yttrium lutetium nickel antimonide Y$_{3}$LuNi$_{4}$Sb$_{4}$ (P$\bar{4}$3m)
functional: DFT (LDA)
average volume per atom: 19.6 Å3/atom

α-AlF3 (R-3c)
functional: DFT-PBE
average volume per atom: 11.8 Å3/atom
measured: volume = 10.92 Å³/atom (diffraction)

epsilon-FeSi (P213), at 6 GPa
functional: PET-OMAD-S (machine-learned potential)
average volume per atom: 10.4 Å3/atom

FeSi-type cobalt monosilicide
functional: DFT-PBE
average volume per atom: 10.8 Å3/atom

barium lutetium zirconium nitride BaLu$_{3}$ZrN$_{5}$ (R3m)
functional: DFT (r2SCAN)
average volume per atom: 14.4 Å3/atom

cesium lutetium fluoride CsLuF$_{4}$ (P4/mbm)
functional: r2SCAN+rVV10
average volume per atom: 19.2 Å3/atom

HfWRuC (P-6m2)
functional: DFT-PBEsol
average volume per atom: 13.6 Å3/atom

Ca2Al2O5 (Ima2)
functional: DFT (r2SCAN)
average volume per atom: 11.3 Å3/atom

Lu$_{5}$Y$_{2}$Pd$_{4}$Ag$_{2}$ intermetallic (I4/mmm)
functional: DFT (r2SCAN)
average volume per atom: 21.9 Å3/atom

aluminum thorium tantalum oxide AlTh$_{2}$TaO$_{8}$ (P2)
functional: DFT (r2SCAN)
average volume per atom: 12.8 Å3/atom

thallium perrhenate (TlReO$_{4}$) (P2$_{1}$), without spin polarization
functional: DFT (r2SCAN)
average volume per atom: 19.1 Å3/atom
measured: TlReO4 (P21/c): volume = 18.22 Å³/atom (diffraction)

Co$_{3}$NiSiP$_{7}$ (P1)
functional: DFT (r2SCAN)
average volume per atom: 13.1 Å3/atom

CaCuO2 (P4/mmm)
functional: DFT (LDA)
average volume per atom: 11.2 Å3/atom

B2 cesium bromide
functional: DFT-PBEsol
average volume per atom: 38.0 Å3/atom

niobium tungsten germanide NbWGe$_{4}$ (P4/mmm)
functional: DFT (r2SCAN)
average volume per atom: 15.6 Å3/atom

Hg2Au4S3 (Ibam)
functional: r2SCAN+rVV10
average volume per atom: 22.1 Å3/atom